When Ba2LaNbO6 (I4/m) (+1.6% uniaxial strain along [100]) is calculated with DFT (PBEsol), the lowest ω_opt(Γ) (< 0 if imaginary) is -69.88 cm⁻¹.
We ran DFT (r2SCAN) on V₃S₄ (C2/m, no. 12) and found that its V/N is 17 Å³ per atom. In the lab, it shows a volume of 15.62 Å³/atom (diffraction).
We ran r2SCAN+U on CaMg₁₄NiO₁₆ (Pmmm, no. 47) (at T = 300 K) and found that its intragrain lattice thermal conductivity along a for a grain size of 100 nm is 11 W/m-K, its intragranular κ_lat along the b axis (grain size 100 nm) is 9.8 W/m-K and its c-axis κph within one 100 nm crystallite is 10 W/m-K.
When AmPN₃ (C222₁, no. 20) is calculated with hybrid DFT (HSE06), the theoretical Eg (direct) is 1.19 eV.
We ran DFT (r2SCAN) on the (104) surface of Sr4Mg3Ag (P4/mmm) (ending in Sr4Mg3Ag over Sr4Mg3Ag) and found that its surface energy γ is 0.5 J/m².
We ran DFT (r2SCAN) on U₅Re₃C₈ (P4/mbm, no. 127) and found that its minimum rhenium–carbon bond distance d_min is 2.03 Å and its minimum uranium–carbon bond distance d_min is 2.43 Å.
When a TaMoN(001) slab (P4/nmm, no. 129) is calculated with DFT (r2SCAN) (remark: on (001), O next to Ta, H to N and Ta), the dissociation barrier of adsorbed H₂O (r2SCAN) is 0.46 eV and the ETS for H₂O dissociation in r2SCAN is -0.242 eV.
We ran DFT (r2SCAN) on MgZnHgO₃ (P2/m, no. 10) (under uniaxial strain of -1% in the [001] direction) and found that its low-frequency dielectric constant is 14.
We ran r2SCAN+rVV10 on HoY2Ag3S6 (C2/m) and found that its heat of formation is -1.5 eV/atom.
We ran r2SCAN+rVV10 on Fddd TiSi2(010) on P-3m1 Ba5Ta4O15(0001) and found that its minimum distance across the interface d_min is 1.75 Å and its interface dipole (ID) is 2.97 eV.
When skutterudite CoAs₃ (Im3̄, no. 204) is calculated with PBE0, the rigidity modulus μ of the isotropic aggregate is 103 GPa, the tensile modulus (isotropic) is 242 GPa, the isotropic Poisson's ratio is 0.180, the elastic constant C11 is 281 GPa, the elastic constant C12 is 48.4 GPa and the elastic constant C13 is 48.4 GPa.
We ran DFT (r2SCAN) on SrCaCu₃ (Cmcm, no. 63) and found that its interband part of Im ε(ω) at a photon energy of 0.5 eV is 48, its interband part of Im ε(ω) at a photon energy of 0.75 eV is 33, its interband part of Im ε(ω) at a photon energy of 1 eV is 25, its interband part of Im ε(ω) at a photon energy of 1.25 eV is 22, its interband part of Im ε(ω) at a photon energy of 1.5 eV is 15 and its interband part of Im ε(ω) at a photon energy of 2 eV is 10.